crystal & space group & system & functional & remark & result & expt. \\
\hline
Cr(PO4)F & C2/c & at 600 K & r²SCAN+U & - & κL 3.7 W/(m·K); isotope-pure lattice thermal conductivity (LTC) 3.7 W/(m·K); κ_lat (grain size 100 nm) 3.2 W/(m·K); phonon thermal diffusivity 1.2 mm²/s; constant-volume heat capacity 3.12 MJ/(m³ K); mode-heat-capacity-weighted average anharmonic linewidth as a percentage of frequency 3.6 & - \\
β-copper(I) thiocyanate & P63mc & Cu monovacancy, in equilibrium with the phases into which the crystal would decompose & r²SCAN with HSE06 band edges & further charges may be stable & formation energy at the VBM for charge state -1 0.80 eV & - \\
monoclinic zinc tungstate & - & - & HSE06 hybrid DFT & - & a-axis length 4.704 Å; b-axis length 5.744 Å; lattice constant c 4.930 Å; D_calc 7.809 g cm⁻³; mean NN distance 1.870 Å; conventional-cell β 90.79 deg & a = 4.698, b = 5.722, c = 4.928 Å (powder XRD, on the paper's own axes), density = 7.87 g/cm³ \\
diamond cubic Si & Fd-3m & Bi on Si's site next to Zn on Si's site & HSE06 hybrid DFT & - & binding energy for Fermi energy at the valence band edge (energy released on pairing) 0.66 eV; binding energy for Fermi energy at mid-gap (energy released on pairing) 1.27 eV; binding energy for Fermi energy at the conduction band edge (energy released on pairing) 1.28 eV; binding energy for neutral defects (energy released on pairing) 1.77 eV & - \\
BaFeO3 & P63/mmc & - & r²SCAN+U & - & free-carrier plasma frequency 0.43 eV; r.m.s. Fermi speed 1.37 ×10⁵ m/s; product of resistivity and mean free path 383 ×10⁻¹⁶ Ω m²; minimum plasma energy ħω_p 0.11 eV; ωp,max 0.52 eV; resistivity–mean free path product along the best axis 264 ×10⁻¹⁶ Ω m² & - \\
Rb6I3BrCl2 & C2/m & - & r²SCAN+rVV10 & - & absolute value of the nuclear quadrupole coupling constant of chlorine 1.38 MHz; position of the highest-frequency peak in the chlorine NQR spectrum 0.690 MHz & - \\
Sb3AlNAs3 & Cm & - & DFT-LDA & without LO-TO splitting & ω_max(Γ) 669 cm-1 & - \\
baddeleyite-type HfO2(−111) with a Pd(111) overlayer & - & - & r²SCAN+rVV10 & - & equilibrium interfacial distance d0 1.65 Å & - \\
BaMg2P2(0001) on top of YOF(0001) & - & - & r²SCAN+rVV10 & - & work of separation 0.46 J/m^2; minimum distance across the interface d_min 2.10 Å; interfacial dipole energy 1.07 eV & - \\
Ca2Pt2Al3 & C2/m & - & r2SCAN meta-GGA & - & mean atomic volume 20.2 Å³ per atom & - \\
Sr2PbZr3O9 & Pnma & - & r2SCAN meta-GGA & - & mean atomic volume 14.1 Å³ per atom & - \\
ordered Mg0.5Cd0.5S & P3m1 & temperature: 300 & r²SCAN+rVV10 & - & lattice thermal conductivity κL in the c direction at room temperature from the phonon BTE with the r2SCAN functional 5.00 W/(m·K) & - \\
Tl2Cu2TiS4 & P42/mcm & - & r2SCAN meta-GGA & - & E_above_hull 0.0 meV per atom; cohesive energy per atom 4.00 eV atom⁻¹; D_calc 5.92 g cm⁻³; formation enthalpy with spin-orbit coupling -0.799 eV atom⁻¹ & - \\
Na2AgPaBr8 & P2/m & - & r²SCAN+rVV10 & - & energy separation between the two highest valence bands 0.34 eV & - \\
Ti2CuSn & P4/mmm & - & PET-OMat-S (machine-learned potential) & - & lowest zone-center optical phonon frequency (negative if imaginary) 124.5 cm-1 & - \\
Hg2ZnTe3 & Cc & Te monovacancy, site 4a at 0.14 0.08 0.38 & r²SCAN+rVV10 with HSE06 band edges & - & transition level (+2/0) above Ev 0.29 eV; transition level (+2/0) below Ec 0.37 eV; transition level (0/-2) above Ev 0.63 eV; transition level (0/-2) below Ec 0.03 eV & - \\